Formula & Space group & Case & Functional & Remark & Result & experiment \\
\hline
As1 Ba1 H1 Mg1 & P3m1, No. 156 & - & r2SCAN + SOC & - & SOC-induced valence-band spin splitting 0.00 meV; spin splitting Δ$_{CB}$ 20 meV & - \\
Ba2IrTaO6 & Fm-3m & at 300 K & r²SCAN & - & phonon frequency below which 50% of the heat is carried 85 cm^-1; phonon frequency below which 90% of the heat is carried 290 cm^-1 & - \\
Ac1 O9 Rb3 U2 & P$\bar{3}$m1, No. 164 & - & r²SCAN & - & calculated lowest direct energy gap with spin–orbit effects 1.50 eV & - \\
Nb1 Pt2 Sn2 Y1 & Pmn2$_1$, No. 31 & mobile holes (h⁺) & r2SCAN + SOC & The undoped crystal's own electrons and holes change the coefficient by 10 μV/K or more up to 10¹⁸ per cm³ at 600 K and up to 10¹⁹ at 900 K, and the second set's often at heavier doping and lower temperature too. Those values, of which some even have their sign reversed, hang on the gap, and on giving electrons and holes the same relaxation time. HSE06 gives these bands a gap of 0.93 eV & S at carrier concentration 1e+18 cm⁻³ and T = 600 K 481 μV/K; S at carrier concentration 1e+19 cm⁻³ and T = 600 K 428 μV/K; S at carrier concentration 1e+20 cm⁻³ and T = 600 K 235 μV/K; S at carrier concentration 1e+21 cm⁻³ and T = 600 K 80 μV/K & - \\
ZrO2 & Pca21 & K on Zr's site & r2SCAN with HSE06 band edges & - & zero-phonon line for electron capture in charge state -2 3.88 eV; relaxation energy E$_{rel}$ (electron capture, initial charge -2) 1.39 eV; average phonon energy ⟨ħω⟩ for electron trapping at a defect of charge -2 64 meV; lower bound on the Huang–Rhys factor S for electron capture in charge state -2 21.8; classical barrier for nonradiative electron capture in the -2 charge state 1.12 eV; vertical emission energy for radiative electron capture by the -2 state 2.49 eV & - \\
Bi2 Br1 Lu1 O4 & P4/mmm, No. 123 & - & r²SCAN & - & in-plane electron effective mass m*$_{ab}$ 0.22 m_e; effective electron mass in the c direction 0.45 m_e & - \\
Ba2Cu3O5 & Cmmm & - & r²SCAN & - & average phonon frequency of the Ba atoms 109 cm^-1; average phonon frequency of the Cu atoms 211 cm^-1; average phonon frequency of the O atoms 347 cm^-1 & - \\
Ag2 Al1 Sc3 & Cmmm, No. 65 & - & r²SCAN & - & 3d-projected electron count per Sc site in the occupied bands 1.9; occupied Sc 3d band center relative to the Fermi level -1.74 eV; 4d-projected electron count per Ag site in the occupied bands 9.7; occupied Ag 4d band center relative to the Fermi level -5.38 eV; 3p-projected electron count per Al site in the occupied bands 2.7; occupied Al 3p band center relative to the Fermi level -2.30 eV & - \\
Al$_{28.57}$Mg$_{14.29}$O$_{57.14}$ glass & - & $\mathrm{C_{O}}$, mean of the individual site values & r²SCAN & the same calculation in HSE06 failed its lab check; a learned potential made the glass & (0/2-) CTL above the VBM 2.74 eV & - \\
Cd1 Cu2 S2 Sn1 Te2 & C2, No. 5 & - & r²SCAN & - & heat of formation -0.38 eV per atom & - \\
Ba1 La1 Te2 & R$\bar{3}$m, No. 166 & - & r²SCAN & doubtful & DOS within ~0.4 eV of E$_F$ 0.495 states/eV per atom & - \\
Cr2 Mn1 O6 Zn1 & R3, No. 146 & - & r2SCAN+U & - & energy separation between the spin-up and spin-down valence band maxima 1.13 eV; CBM offset between the two spin channels 0.89 eV & - \\
Al1 Ga7 P8 & F$\bar{4}$3m, No. 216 & $\mathrm{Mg_{Al}}$ & HSE & - & (0/-) CTL above the VBM 0.07 eV; (0/-) CTL below the CBM 2.20 eV & - \\
CrPtZn2 & Fm-3m & - & r²SCAN & - & Cr 3d contribution to N(E$_F$) in states per eV per Cr atom 0.30; Pt 5d contribution to N(E$_F$) in states per eV per Pt atom 0.12; Zn 3d contribution to N(E$_F$) in states per eV per Zn atom 0.007 & - \\
Cs3GaU3S8 & R-3m & - & r2SCAN+rVV10 & - & heat of formation -1.56 eV per atom & - \\
SnPb3CGe3 & P3m1 & - & GGA-PBEsol & - & bulk modulus B$_0$ 51 GPa & - \\
Br8 Mn1 Sn3 & R$\bar{3}$m, No. 166 & - & r2SCAN+U+rVV10 & - & nearest-neighbour bond length d(Mn–Br) 2.73 Å; nearest-neighbour bond length d(Sn–Br) 2.96 Å & - \\
Mg5Ga & P-6m2 & - & r²SCAN & - & plasma energy 6.66 eV; RMS Fermi velocity 10.2 ×10⁵ m/s; electrical resistivity times electron MFP 12.1 ×10⁻¹⁶ Ω m²; lowest free-carrier plasma energy 6.54 eV; max. plasma freq. 6.91 eV; ρ$_{0λ}$ along the best axis 11.1 ×10⁻¹⁶ Ω m² & - \\
LaPtNAs & P4/nmm & - & r²SCAN & - & heat of formation -0.89 eV per atom & - \\
Ba1 Si2 & P4$_3$32, No. 212 & uniaxial [001] strain of +1.5%, laterally clamped & SevenNet-l3i5 (machine-learned potential) & - & lowest zone-center optical phonon frequency (negative if imaginary) 49.79 cm^-1 & - \\
Al2 Fe7 & P$\bar{3}$m1, No. 164 & - & r²SCAN & - & lowest zone-center optical phonon frequency (negative if imaginary) 119.9 cm^-1 & - \\
KBH4 & P42/nmc & - & r²SCAN & - & Frohlich coupling strength for holes 6.82; average LO phonon energy 39 meV & - \\
Mg1 O16 Ti3 V5 & P1, No. 1 & - & r2SCAN+U shifted to the HSE06 gap & - & calculated onset energy in excess of the band gap E$_g$ 0.26 eV; threshold energy for direct absorption of 10 per micrometer 1.56 eV; direct-transition absorption coefficient α(589 nm) 19 per μm; theoretical maximum power conversion efficiency of a 0.5 μm thick solar cell from direct absorption 24.6 % & - \\
Ca1 O4 Ti2 & Cmcm, No. 63 & - & r2SCAN+U & - & magnetic moment per atom 0.00 μB per atom & - \\
Ba1 Nb2 O6 Sr1 & P4/mmm, No. 123 & - & r²SCAN & metallic, and in good metals electrons carry most of the heat & K/G 1.98; compressional wave velocity 7.08 km/s; transverse speed of sound 3.89 km/s; average acoustic velocity 4.33 km/s; Debye temperature (Θ$_D$) 542 K; minimum lattice thermal conductivity 1.5 W/m-K & - \\
Al1 C1 Ga1 Sc2 & P4/mmm, No. 123 & - & r²SCAN & - & elastic tensor component C$_{11}$ 251 GPa; elastic tensor component C$_{12}$ 18.9 GPa; elastic tensor component C$_{13}$ 67.5 GPa; elastic tensor component C$_{33}$ 238 GPa; elastic tensor component C$_{44}$ 105 GPa; elastic tensor component C$_{66}$ 75.2 GPa & - \\
Fe1 Ge1 & Pnma, No. 62 & - & HSE & - & calculated band gap E$_g$ 0.00 eV & Fe1 Ge1 (hexagonal kagome (CoSn type), P6/mmm): band gap = 0 eV (metallic, no gap) \\
O3 W1 & P2$_1$2$_1$2$_1$, No. 19 & - & r²SCAN & - & modulus of rigidity 51.3 GPa; modulus of elasticity in tension 110 GPa; Poisson's coefficient ν 0.07; theoretical density 7.24 g/cc; inverse volume compressibility 40.1 GPa; universal anisotropy index A^U 0.52 & O3 W1 (P21/c): density = 7.16 g/cm³ (crystalline, approximate), bulk modulus = 27 GPa \\
O7 Sc5 & C2/m, No. 12 & - & r²SCAN & - & minimum over directions of the r2SCAN phonon-limited resistivity ρ at 300 K 27.27 μΩ·cm & - \\
LaZn2AlGe & Imm2 & - & PBEsol+D3(BJ) & - & DOS within ~0.2 eV of E$_F$ 0.346 states/eV per atom & - \\
AgC3N2H6S & P-1 & - & r2SCAN+rVV10 and r2SCAN & - & Fröhlich polaron constant α of conduction electrons 3.27; polaronic binding energy of a conduction electron 60 meV; electron-polaron mass m$_{pol}$ 2.7 m_e; Frohlich coupling strength for holes 5.96; average LO phonon energy 18 meV & - \\
LaPd2Au & R-3m & - & r²SCAN & - & DOS(E$_F$) (with SOC) 0.39 per eV per atom & - \\